- defect chalcopyrite CdIn2Te4 in I-4, at 1 GPa: DFT (PBEsol) lowest q = 0 optical phonon frequency ν_opt (minus sign if imaginary) 44.54 1/cm, isotropic average of the lattice thermal conductivity tensor at 300 K 1.992 W/(m K), κ_ph(300 K) perpendicular to the c axis 1.963 W/(m K), phonon thermal conductivity along the c-axis at 300 K 2.048 W/(m K), isotropic average of the lattice thermal conductivity tensor at 300 K in the absence of isotopic disorder 2.013 W/(m K); vs lab value: CdIn2Te4 (I-4) at ambient pressure: thermal conductivity = 1.2 W/(m K) (300 K)
- SrPdP in I41md, -1% uniaxial strain parallel to [100]: DFT (r2SCAN) lowest q = 0 optical phonon frequency ν_opt (minus sign if imaginary) 101.5 1/cm
- Zn2Cd4SeTe5 in P3m1, under biaxial strain of +1.5% in the (0001) plane: DFT (PBEsol) lowest q = 0 optical phonon frequency ν_opt (minus sign if imaginary) 20.64 1/cm
- wurtzite cadmium(II) telluride, +0.5% uniaxial strain parallel to [0001]: bond-order (force field) lowest q = 0 optical phonon frequency ν_opt (minus sign if imaginary) 46.49 1/cm
- V3Cu in Cmmm, at a pressure of 20 GPa: HSEsol lowest q = 0 optical phonon frequency ν_opt (minus sign if imaginary) 100.6 1/cm
- MgY3N in Pm-3m, biaxially strained by +3% in the (001) plane, cell otherwise fixed: DFT (r2SCAN) lowest q = 0 optical phonon frequency ν_opt (minus sign if imaginary) 115.7 1/cm
- ScRhPd2 in P4/mmm: DFT (r2SCAN) lowest q = 0 optical phonon frequency ν_opt (minus sign if imaginary) 134.9 1/cm
- Sc2MnRu2Sn in P-3m1: MACE-MPA-0 (machine-learned potential) lowest q = 0 optical phonon frequency ν_opt (minus sign if imaginary) 130.9 1/cm
- Mg2ZnCdTe4 in Pm, +2.4% biaxial strain in the (001) plane, other dimensions held: DFT (r2SCAN) lowest q = 0 optical phonon frequency ν_opt (minus sign if imaginary) 37.88 1/cm, mean electronic dielectric constant ε_∞ 6.141, static refractive index n(0) averaged over directions 2.478
- MnPd2In in Fm-3m, +0.75% biaxial strain in the (001) plane: DFT (r2SCAN) lowest q = 0 optical phonon frequency ν_opt (minus sign if imaginary) 109.8 1/cm
- HfPt2Si2 in I4/mmm: DFT (r2SCAN) lowest q = 0 optical phonon frequency ν_opt (minus sign if imaginary) -70.99 1/cm
- ordered Ba0.8Sr0.2Te in R-3m: DFT (PBEsol) lowest q = 0 optical phonon frequency ν_opt (minus sign if imaginary) 36.15 1/cm, mean electronic dielectric constant ε_∞ 6.272, static refractive index n(0) averaged over directions 2.504
- LaPdGa2Si in Imm2: hybrid DFT (HSE06) lowest q = 0 optical phonon frequency ν_opt (minus sign if imaginary) 53.56 1/cm
- TiCo7 in Fm-3m, on the lattice of TiRh7: MACE-MPA-0 (machine-learned potential) lowest q = 0 optical phonon frequency ν_opt (minus sign if imaginary) 27.99 1/cm
- Nb4VCrC2N4 in Cm, biaxially strained by +3% in the (100) plane, cell otherwise fixed: PET-OMAD-S (machine-learned potential) lowest q = 0 optical phonon frequency ν_opt (minus sign if imaginary) 148.0 1/cm
- TiNiCo4 in F-43m, same cell size and shape as TiIrCo4: DFT (r2SCAN) (remark: doubtful) lowest q = 0 optical phonon frequency ν_opt (minus sign if imaginary) 27.18 1/cm